We ran DFT (r2SCAN) on Ta2Nb5Ga in I4/mmm and found that its gallium 4p occupation number per atom is 2.4 and its gallium 4p band centre (filled states only, Fermi level at zero) is -2.67 eV.

We ran r2SCAN+rVV10 with HSE06 band edges on a rubidium-on-palladium antisite (RbPd) in Pd3Rb2Se4 in #70 (crystallographic site 8a located at 0.12, 0.12, 0.12) and found that its acceptor level (0/-1) above Ev is 0.67 eV and its acceptor level (0/-1) below Ec is 0.96 eV.

When Sr2ZnPBi in P21/m is calculated with PET-OMAD-S+D3(BJ) (machine-learned potential), the volume per atom is 28.3 Å³ per atom.

We ran DFT (r2SCAN) on Na2KAsO4 in #121 and found that its r2SCAN-calculated gap in the absence of spin-orbit effects is 4.40 eV.

When vanadium pentoxide (V2O5) in #14 is calculated with N12, the theoretical minimum direct band gap is 2.018 eV. When V2O5 (Pmmn) is measured, the smallest direct gap is 2.3 eV (powder, diffuse reflectance).

We ran DD-RSH-CAM on Al2PSb in #26 (2 GPa) and found that its theoretical minimum direct band gap is 1.385 eV.

We ran HISS on the (010) surface of Ti2HgBr4 in C2/m (5.2 Å film) and found that its surface ionization potential is 4.88 eV.

When SnAuYb in #44 is calculated with DFT (r2SCAN), the elastic constant C44 is 37.3 GPa, the elastic constant C55 is 37.7 GPa and the elastic constant C66 is 37.6 GPa.

When Ag2SiTe3 in #14 is calculated with r2SCAN+rVV10, the splitting of the top two valence bands is 0.00 eV.

When Sn4Pt2Ru in #166 is calculated with DFT (r2SCAN), the average QTAIM charge of Ru is -0.50 e, the average QTAIM charge of Pt is -1.15 e and the average QTAIM charge of Sn is 0.70 e.

We ran r2SCAN + spin-orbit coupling on holes in Ba2HfSe4 in I4/mmm (remark: The undoped crystal's own electrons and holes change the coefficient by 10 μV/K or more up to 10¹⁸ per cm³ at 600 K and up to 10¹⁹ at 900 K, and the second set's often at heavier doping and lower temperature too. Those values, of which some even have their sign reversed, hang on the gap, and on giving electrons and holes the same relaxation time. r2SCAN usually makes a gap too narrow. HSE06 gives these bands a gap of 1.12 eV) and found that its thermopower at 300 K for a doping level of 1e+18 cm⁻³ is 593 μV/K, its thermopower at 300 K for a doping level of 1e+19 cm⁻³ is 396 μV/K, its thermopower at 300 K for a doping level of 1e+20 cm⁻³ is 212 μV/K and its thermopower at 300 K for a doping level of 1e+21 cm⁻³ is 81 μV/K.

We ran r2SCAN+rVV10 on RbAuPuSe3 in Cmcm and found that its energy separation to the next valence band of the same spin is 0.15 eV.

We ran PBE+D3 on half-Heusler SnPtMn and found that its net magnetization is 1.20 Bohr magnetons per atom. When it is measured, the saturation moment per atom is 1.14 μB (C1b).

When K3AuGe4 in Pmmn is calculated with DFT (r2SCAN), the potassium 3p occupation number per atom is 6.0, the occupied K 3p band center relative to the valence band maximum is -14.87 eV, the gold 5d occupation number per atom is 9.7, the occupied Au 5d band center relative to the valence band maximum is -4.23 eV, the germanium 4s occupation number per atom is 1.6 and the occupied Ge 4s band center relative to the valence band maximum is -7.27 eV.

When ZrTiAu2Ge4 in P4mm is calculated with DFT (r2SCAN), the 400–700 nm absorption cross section per volume of a sphere in water in the small-particle limit is 12 μm²/μm³ and the 700–1350 nm absorption cross section per volume of a sphere in water in the small-particle limit is 3.6 μm²/μm³.

We ran DFT (LDA) on NbTaSc2N4 in #160 (superlattice period 1 + 1) (remark: doubtful: it includes the strain energy of another functional's geometry) and found that its heat of formation is -1.98 eV/atom.

We ran PBE+D3 on Ba4B11O20F in #36 and found that its unit-cell edge length a is 18.934 Å, its b lattice parameter is 10.737 Å and its lattice parameter c is 8.658 Å. Experiment gives Ba4B11O20F (Cmc21) a = 18.811, b = 10.715, c = 8.603 Å (296 K, diffraction, on the paper's own axes).

We ran r2SCAN+rVV10 on SnMgBaAs2 in #36 and found that its splitting of the top two valence bands is 0.00 eV.

We ran hybrid DFT (HSE06) on RuONCl3 in Cmcm and found that its theoretical minimum direct band gap is 3.28 eV.

When Zn7HgTe8 in #216 (wavelength: 670, thickness: 2500, diameter: 30, bias: 5, gap: HSE06, bands: semilocal) is calculated with HSE06, with r2SCAN's spin-orbit correction, the theoretical bandgap of the photodiode absorber is 1.48 eV.

We ran DFT (r2SCAN) on a (100)-oriented surface of chromium monogermanide (CrGe) in #198 (outermost layer Cr, subsurface Ge) and found that its out-of-plane displacement of outer chromium atoms (positive away from the slab centre) is -0.23 Å.

We ran SevenNet-l3i5 (machine-learned potential) on CoCu2Sc in #123 and found that its frequency of the lowest Γ-point optical mode (negative values denote imaginary frequencies) is 123.9 cm-1.

When calcium hafnate (CaHfO3) in #148 (600 K) is calculated with DFT (r2SCAN), the cubic force at classical thermal amplitudes (% of harmonic) is 20, the 4ph percentage of the scattering rate of heat-carrying modes is 7 and the percentage of lattice thermal conductivity from wave-like tunnelling is 10.

We ran DFT (r2SCAN) on Au7Zn2Al in C2/c and found that its Zn-site Vzz is 1.73 ×10²¹ V/m², its EFG asymmetry parameter η at the Zn site is 0.71, its magnitude of CQ(Zn) is 5.11 MHz, its highest NQR transition frequency for Zn is 1.42 MHz, its Al-site Vzz is 1.07 ×10²¹ V/m² and its EFG asymmetry parameter η at the Al site is 0.74.

When Sc3Ru3GeSi2 in P-62m is calculated with DFT (r2SCAN), the Sc-site Vzz is -1.22 ×10²¹ V/m², the EFG asymmetry parameter η at the Sc site is 0.77, the magnitude of CQ(Sc) is 6.50 MHz, the highest NQR transition frequency for Sc is 1.30 MHz, the Ru-site Vzz is 9.34 ×10²¹ V/m² and the EFG asymmetry parameter η at the Ru site is 0.43.

When UHgCaBr6 in #163 is calculated with r2SCAN+rVV10, the closest U–Br contact distance is 2.79 Å, the closest Ca–Br contact distance is 2.89 Å and the closest Hg–Br contact distance is 3.57 Å.

When TaY2LiO6 in #146 is calculated with DFT (r2SCAN), the valence-band hole effective mass within the ab plane is 6.5 m0 and the mh* along c is 13 m0.

When Ba4As2HBr in #166 (under biaxial strain of +3% in the (0001) plane) is calculated with DFT (PBEsol), the volume per atom is 33.1 Å³ per atom.

When Y6As5 in #12 is calculated with DFT (r2SCAN), the r.m.s. velocity on the Fermi surface is 4.85 10⁵ m/s, the plasma frequency along the a axis is 2.50 eV, the ωp,b is 2.40 eV and the plasma energy along the c direction is 2.32 eV.

When PbPdF6 in #148 is calculated with DFT (PBEsol), the frequency of the lowest Γ-point optical mode (negative values denote imaginary frequencies) is 87.45 cm-1, the average ε∞ is 3.939 and the direction-averaged n(0) is 1.985.

We ran r2SCAN+U on Ag2CuHF6 in Pmn21 and found that its H-site Vzz is 1.99 ×10²¹ V/m², its EFG asymmetry parameter η at the H site is 0.06, its magnitude of CQ(H) is 0.137 MHz and its highest NQR transition frequency for H is 0.105 MHz.

We ran DFT (r2SCAN) on AlCo8Ta3 in #156 and found that its Fermi-level density of states g(EF) in the presence of SOC is 1.08 per eV per atom and its cohesive energy with SOC is 5.40 eV/atom.